First-principles data

HSE06 gives Bi2Sb2Te3Se3 (space group R-3m) a theoretical band gap E_g of 0.00 eV. PW91 gives antifluorite Li2Se (space group Fm-3m) a theoretical band gap E_g of 2.99 eV. GLLB-SC gives AlAs (+1.5% [110] uniaxial strain) a theoretical band gap E_g of 2.39 eV. In experiments on unstrained AlAs (cubic, F-43m), the band gap is 2.16 eV (indirect). HSE06@PBE predicts that α-CdSO4 has a theoretical band gap E_g of 4.90 eV. r2SCAN predicts that RbHgBi (space group P63/mmc) has a theoretical band gap E_g of 0.00 eV. r2SCANh predicts that KNa(IO3)2 (space group R3) has a theoretical band gap E_g of 4.16 eV. LDA predicts that rh-In2O3 has a theoretical band gap E_g of 1.08 eV. In experiments on it, the optical gap is 3.7 eV (corundum (α)). HSE06 gives GaBaGeH (space group P3m1) a theoretical band gap E_g of 0.86 eV. PBEsol predicts that Pt3Co2Si10 (space group I4/mmm) ((001) biaxial strain, ε = +1.2%) has a theoretical band gap E_g of 0.00 eV. DD-r2SCANH predicts that CaCN2 (space group R-3m) has a theoretical band gap E_g of 6.11 eV. HSE06 predicts that Mg3CaTe4 (space group R-3m) has a theoretical band gap E_g of 2.19 eV. HSE06 gives LiAg2VO4 (space group I-42m) a theoretical band gap E_g of 2.87 eV. HSE06 gives CdHg2Br6 (space group C222) a theoretical band gap E_g of 2.77 eV. r2SCAN+rVV10 gives TiO(OH)2·H2O (space group Cm) a theoretical band gap E_g of 3.98 eV. GW (G₀W₀@r2SCAN) gives SeO2 (space group Ama2) (start: r²SCAN) a theoretical band gap E_g of 5.62 eV. GW (G₀W₀@PBE) predicts that LaScO3 (space group P-6m2) (on the lattice of LaYO3) has a theoretical band gap E_g of 2.96 eV. Experimentally, unstrained LaScO3 (Pnma) has a band gap of 6.0 eV (onset of optical conductivity). HSE06@PBE predicts that GeSi2N4 (space group Imma) ((001) biaxial strain, ε = +1.6%) has a theoretical band gap E_g of 3.10 eV. HSE06+D3 predicts that Sr3Pb5TeBr14 (space group Pm) has a theoretical band gap E_g of 2.45 eV. r2SCAN+rVV10 gives Na4KSb4 (space group Immm) a theoretical band gap E_g of 0.00 eV. r2SCAN+D4 predicts that ScOAt (space group Pmmn) has a theoretical band gap E_g of 1.60 eV. HSE06 gives the (100) surface of TiO2(B) (space group C2/m) (17.6 Å film) a theoretical band gap E_g of 4.28 eV. Measurements on TiO2 (TiO2 (B), C2/m) find a band gap of 3.0 eV (n-type). HSE06@PBE gives GaSr3N3 (space group P63/m) a theoretical band gap E_g of 1.46 eV. revPBE+D3(BJ) predicts that hexagonal close-packed Li (+1.5% [0001] uniaxial strain) has a theoretical band gap E_g of 0.00 eV. When unstrained Li (bcc, Im-3m) is measured, the band gap is 0 eV (a metal, no gap). HSE06 predicts that AlLuBa2O5 (space group P63/mmc) has a theoretical band gap E_g of 3.77 eV.